{"formula": "Na4BrCl3", "sg": "Pm-3m", "xc": "PBEsol, harmonic, at constant volume", "constant-volume heat capacity at 298 K (PBEsol, harmonic approximation) [J/(mol K)]": 192.0}
{"formula": "rock-salt CaSe", "sg": "Fm-3m", "xc": "PBE", "linear CTE α_avg (300 K) [×10⁻⁶ K⁻¹]": 15.82, "Grüneisen parameter at 300 K": 1.518, "isobaric heat capacity Cp at T = 300 K [J/(mol K)]": 48.80, "absolute entropy at 298.15 K [J/(mol K)]": 71.92, "observed": "heat capacity = 11.5 cal/(mol K) (298.15 K), standard entropy = 67 J/(mol K) (single crystal, 298 K)"}
{"formula": "rocksalt TaC", "xc": "PBEsol", "linear CTE α_avg (300 K) [×10⁻⁶ K⁻¹]": 5.421, "Grüneisen parameter at 300 K": 2.008, "isobaric heat capacity Cp at T = 300 K [J/(mol K)]": 37.40, "absolute entropy at 298.15 K [J/(mol K)]": 41.78, "observed": "linear thermal expansion coefficient = 6.3 10⁻⁶/K (B1 (NaCl), MC_x), heat capacity = 8.79 cal/(mol K) (298 K), standard entropy = 10.13 cal/(mol K) (NaCl type, 298 K)"}
{"formula": "NbAl", "sg": "I41/amd", "xc": "PBEsol", "minimum optical phonon frequency ω_min at the Γ point (imaginary modes negative) [cm⁻¹]": 167.3, "linear CTE α_avg (300 K) [×10⁻⁶ K⁻¹]": 8.014, "in-plane (⊥ c) coefficient of linear thermal expansion at 300 K [×10⁻⁶ K⁻¹]": 8.639, "CTE ∥ c at 300 K [×10⁻⁶ K⁻¹]": 6.764, "Grüneisen parameter at 300 K": 1.589, "isobaric heat capacity Cp at T = 300 K [J/(mol K)]": 46.34}
{"formula": "La3Au3Sb4", "sg": "I-43d", "xc": "a learned potential, quasi-harmonic to first order, at constant pressure, on a structure that the potential relaxed and DFT didn't", "constant-pressure heat capacity at 300 K from a machine-learning potential [J/(mol K)]": 248}
{"formula": "zincblende ZnTe", "case": "external pressure of 1.5 GPa", "xc": "PET-OMAD-S (machine-learned potential)", "linear CTE α_avg (300 K) [×10⁻⁶ K⁻¹]": 6.484, "Grüneisen parameter at 300 K": 0.743, "isobaric heat capacity Cp at T = 300 K [J/(mol K)]": 48.08, "absolute entropy at 298.15 K [J/(mol K)]": 80.66, "observed": "ZnTe (F-43m) at ambient pressure: linear thermal expansion coefficient = 8.3 10⁻⁶/K, standard entropy = 79.496 J/(mol K); ZnTe (cubic, F-43m) at ambient pressure: heat capacity = 51 J/(mol K) (300 K); ZnTe (zincblende, F-43m) at ambient pressure: Grüneisen parameter = 0.07 (low-temperature limit, from thermal expansion)"}
{"formula": "cubic BaF2", "xc": "PBEsol", "minimum optical phonon frequency ω_min at the Γ point (imaginary modes negative) [cm⁻¹]": 182.0, "linear CTE α_avg (300 K) [×10⁻⁶ K⁻¹]": 18.14, "Grüneisen parameter at 300 K": 1.698, "isobaric heat capacity Cp at T = 300 K [J/(mol K)]": 71.67, "absolute entropy at 298.15 K [J/(mol K)]": 95.46, "observed": "Grüneisen parameter = 1.8 (298 K), heat capacity = 71.21 J/(mol K) (fluorite, 298 K), standard entropy = 96.4 J/(mol K) (298 K)"}
{"formula": "LuYCo4", "sg": "F-43m", "xc": "a learned potential, quasi-harmonic to first order, at constant pressure, on a structure that the potential relaxed and DFT didn't", "constant-pressure heat capacity at 300 K from a machine-learning potential [J/(mol K)]": 145.2}
{"formula": "IrPd", "sg": "P4/mmm", "xc": "PET-OMAD-S (machine-learned potential)", "linear CTE α_avg (300 K) [×10⁻⁶ K⁻¹]": 10.26, "Grüneisen parameter at 300 K": 3.055, "isobaric heat capacity Cp at T = 300 K [J/(mol K)]": 48.92, "absolute entropy at 298.15 K [J/(mol K)]": 69.70}
{"formula": "Al(OH)3", "sg": "R3c", "xc": "r2SCAN+D4, harmonic", "upper-to-lower edge frequency ratio of the lowest phonon band gap (r2SCAN, 1 if no gap)": 1.17, "E_ZPE (r2SCAN) [meV/atom]": 186.4, "harmonic vibrational entropy at 298 K from r2SCAN [J/(mol K)]": 66.5, "harmonic heat capacity CV at 298 K (r2SCAN) [J/(mol K)]": 86.8, "observed": "Al2O3(H2O)3 (P21/c): heat capacity = 44.491 cal/(mol K) (298 K); Al2O3(H2O)3 (gibbsite/bayerite, P21/c): standard entropy = 136.9 J/(mol K) (298.15 K)"}
{"formula": "ordered Cd0.5Zn0.5Se", "sg": "P3m1", "xc": "PET-OMAD-S (machine-learned potential)", "minimum optical phonon frequency ω_min at the Γ point (imaginary modes negative) [cm⁻¹]": 41.24, "linear CTE α_avg (300 K) [×10⁻⁶ K⁻¹]": 6.879, "in-plane (⊥ c) coefficient of linear thermal expansion at 300 K [×10⁻⁶ K⁻¹]": 11.00, "CTE ∥ c at 300 K [×10⁻⁶ K⁻¹]": -1.361, "Grüneisen parameter at 300 K": 0.718, "isobaric heat capacity Cp at T = 300 K [J/(mol K)]": 48.04}
{"formula": "SrOsRhP2", "sg": "P3221", "xc": "PBEsol, quasi-harmonic to first order, at constant pressure, with the electrons' part, if any", "heat capacity at constant pressure at 300 K by PBEsol [J/(mol K)]": 113.5}
{"formula": "La2CBr", "sg": "P63/mmc", "xc": "a learned potential, harmonic, on a structure that the potential relaxed and DFT didn't", "upper-to-lower edge frequency ratio of the lowest phonon band gap (machine-learning potential, 1 if no gap)": 1.65, "zero-point energy from a machine-learned potential [meV/atom]": 31.9, "MLIP vibrational entropy S_vib at 298 K [J/(mol K)]": 139.6}
{"formula": "B1 ScN", "case": "external pressure of 1.5 GPa", "xc": "PBEsol", "linear CTE α_avg (300 K) [×10⁻⁶ K⁻¹]": 7.310, "Grüneisen parameter at 300 K": 1.722, "isobaric heat capacity Cp at T = 300 K [J/(mol K)]": 37.92, "absolute entropy at 298.15 K [J/(mol K)]": 29.46, "observed": "ScN (Fm-3m) at ambient pressure: heat capacity = 37 J/(mol K), standard entropy = 7.1 cal/(mol K) (298 K); ScN (face-centred cubic, Fm-3m) at ambient pressure: linear thermal expansion coefficient = 8.4 10⁻⁶/K (293 to 1343 K)"}
{"formula": "rocksalt NaCl", "xc": "LDA", "linear CTE α_avg (300 K) [×10⁻⁶ K⁻¹]": 32.11, "Grüneisen parameter at 300 K": 1.614, "isobaric heat capacity Cp at T = 300 K [J/(mol K)]": 49.64, "absolute entropy at 298.15 K [J/(mol K)]": 67.96, "observed": "linear thermal expansion coefficient = 43 10⁻⁶/K (298 to 573 K, thermomechanical analyser), Grüneisen parameter = 1.57 (283 K), heat capacity = 50 J/(mol K) (polycrystal, press-forged), standard entropy = 17.2 cal/(mol K) (298 K, heat capacity integration)"}
{"formula": "rocksalt RbH", "sg": "Fm-3m", "xc": "PET-OMAD-S (machine-learned potential)", "remark": "doubtful", "linear CTE α_avg (300 K) [×10⁻⁶ K⁻¹]": 31.77, "Grüneisen parameter at 300 K": 1.067, "isobaric heat capacity Cp at T = 300 K [J/(mol K)]": 39.96, "absolute entropy at 298.15 K [J/(mol K)]": 64.96}
{"formula": "KLaS2", "sg": "R-3m", "xc": "PET-OMAD-S (machine-learned potential)", "minimum optical phonon frequency ω_min at the Γ point (imaginary modes negative) [cm⁻¹]": 91.13, "linear CTE α_avg (300 K) [×10⁻⁶ K⁻¹]": 3.763, "Grüneisen parameter at 300 K": 0.295, "isobaric heat capacity Cp at T = 300 K [J/(mol K)]": 95.72, "absolute entropy at 298.15 K [J/(mol K)]": 149.60}
{"formula": "rocksalt SrO", "case": "external pressure of 12 GPa", "xc": "PET-OMAD-S (machine-learned potential)", "linear CTE α_avg (300 K) [×10⁻⁶ K⁻¹]": 7.607, "Grüneisen parameter at 300 K": 1.267, "isobaric heat capacity Cp at T = 300 K [J/(mol K)]": 44.12, "absolute entropy at 298.15 K [J/(mol K)]": 50.14, "observed": "SrO (Fm-3m) at ambient pressure: heat capacity = 45 J/(mol K) (298 K), standard entropy = 54.4 J/(mol K) (298 K); SrO (cubic, Fm-3m) at ambient pressure: linear thermal expansion coefficient = 13.95 10⁻⁶/K (298 to 1473 K); SrO (rock salt, Fm-3m) at ambient pressure: Grüneisen parameter = 1.733 (296 K, thermodynamic, from expansion, bulk modulus and heat capacity)"}
{"formula": "rocksalt NbC", "case": "external pressure of 6 GPa", "xc": "PET-OMAD-S (machine-learned potential)", "linear CTE α_avg (300 K) [×10⁻⁶ K⁻¹]": 8.844, "Grüneisen parameter at 300 K": 2.747, "isobaric heat capacity Cp at T = 300 K [J/(mol K)]": 38.00, "absolute entropy at 298.15 K [J/(mol K)]": 39.30, "observed": "NbC (Fm-3m) at ambient pressure: heat capacity = 37.32 J/(mol K) (300 K), standard entropy = 35.1 J/(mol K) (298 K); NbC (cubic, Fm-3m) at ambient pressure: linear thermal expansion coefficient = 6.9 10⁻⁶/K (single crystal, 293 to 1073 K)"}
{"formula": "ThTi2N4", "sg": "R-3m", "xc": "PET-MAD, harmonic, on a structure that the potential relaxed and DFT didn't", "upper-to-lower edge frequency ratio of the lowest phonon band gap (machine-learning potential, 1 if no gap)": 1.09, "zero-point energy from a machine-learned potential [meV/atom]": 68.7, "MLIP vibrational entropy S_vib at 298 K [J/(mol K)]": 129.5}
{"formula": "antiperovskite Sc3InC", "sg": "Pm-3m", "xc": "PET-OMAD-S (machine-learned potential)", "linear CTE α_avg (300 K) [×10⁻⁶ K⁻¹]": 7.679, "Grüneisen parameter at 300 K": 1.154, "isobaric heat capacity Cp at T = 300 K [J/(mol K)]": 109.95, "absolute entropy at 298.15 K [J/(mol K)]": 133.05}
{"formula": "ordered Li2Zr0.5Ti0.5N2", "sg": "P2", "xc": "PBEsol, quasi-harmonic to first order, at constant pressure, with the electrons' part, if any", "heat capacity at constant pressure at 300 K by PBEsol [J/(mol K)]": 89.5}
{"formula": "NaMgAlF6", "sg": "Imma", "xc": "PBEsol, harmonic", "PBEsol first phonon gap edge ratio (upper/lower, 1 if gapless)": 1, "phonon zero-point energy (ZPE) with the PBEsol functional [meV/atom]": 58.0, "phonon entropy at 298 K calculated with the PBEsol functional [J/(mol K)]": 198.9}
{"formula": "HfAuGa", "sg": "P63mc", "case": "element: Au", "xc": "PBEsol, harmonic", "PBEsol first phonon gap edge ratio (upper/lower, 1 if gapless)": 1.07, "phonon zero-point energy (ZPE) with the PBEsol functional [meV/atom]": 24.4, "phonon entropy at 298 K calculated with the PBEsol functional [J/(mol K)]": 117.9, "average Au vibrational frequency (PBEsol) [cm⁻¹]": 103, "gold mean force constant ⟨F⟩ calculated with PBEsol [N/m]": 149, "DFT-PBEsol per-axis ⟨u²⟩^(1/2) of Au at T = 0 K [Å]": 0.0314}
{"formula": "Cu2PtCl6", "sg": "C2/m", "xc": "a learned potential, harmonic, at constant volume, on a structure that the potential relaxed and DFT didn't", "harmonic phonon heat capacity at 298 K calculated with a machine-learned potential [J/(mol K)]": 206.1}
{"formula": "ordered Rb0.5Na0.5CuO2", "sg": "Pmmn", "xc": "r2SCAN+rVV10, harmonic, at constant volume", "harmonic heat capacity CV at 298 K (r2SCAN) [J/(mol K)]": 78.4}
{"formula": "ScPd2In", "sg": "Fm-3m", "xc": "a learned potential, harmonic, at constant volume, on a structure that the potential relaxed and DFT didn't", "harmonic phonon heat capacity at 298 K calculated with a machine-learned potential [J/(mol K)]": 95.6}
{"formula": "CsC8", "sg": "P6/mmm", "xc": "r2SCAN with the coupling to phonons", "electronic specific heat coefficient γ calculated with r2SCAN [mJ/(mol K²)]": 6.35, "observed": "CsC8 (phase not stated): Sommerfeld coefficient = 5.67 mJ/(mol K²) (low-temperature specific heat)"}
{"formula": "fcc Ir", "sg": "Fm-3m", "case": "external pressure of 4 GPa", "xc": "PBEsol", "linear CTE α_avg (300 K) [×10⁻⁶ K⁻¹]": 5.745, "Grüneisen parameter at 300 K": 2.427, "isobaric heat capacity Cp at T = 300 K [J/(mol K)]": 24.76, "absolute entropy at 298.15 K [J/(mol K)]": 34.60, "observed": "Ir (Fm-3m) at ambient pressure: linear thermal expansion coefficient = 6.5 10⁻⁶/K (273 to 373 K), heat capacity = 25.7 J/(mol K) (273 to 373 K, mean over 0-100 C); Ir (close-packed, Fm-3m) at ambient pressure: Grüneisen parameter = 2.4; Ir (fcc, Fm-3m) at ambient pressure: standard entropy = 36.4 J/(mol K) (298 K)"}
{"formula": "ordered Cd0.25Hg0.75S", "sg": "P-43m", "xc": "PBEsol", "linear CTE α_avg (300 K) [×10⁻⁶ K⁻¹]": 2.954, "Grüneisen parameter at 300 K": 0.350, "isobaric heat capacity Cp at T = 300 K [J/(mol K)]": 46.82, "absolute entropy at 298.15 K [J/(mol K)]": 83.68}
{"formula": "MgZn3Te4", "sg": "P-43m", "xc": "PBEsol", "linear CTE α_avg (300 K) [×10⁻⁶ K⁻¹]": 6.921, "Grüneisen parameter at 300 K": 0.719, "isobaric heat capacity Cp at T = 300 K [J/(mol K)]": 191.84, "absolute entropy at 298.15 K [J/(mol K)]": 324.08}
{"formula": "LiCoF4", "sg": "Cmmm", "xc": "a learned potential, harmonic, on a structure that the potential relaxed and DFT didn't", "upper-to-lower edge frequency ratio of the lowest phonon band gap (machine-learning potential, 1 if no gap)": 1.01, "zero-point energy from a machine-learned potential [meV/atom]": 57.6, "MLIP vibrational entropy S_vib at 298 K [J/(mol K)]": 123.6}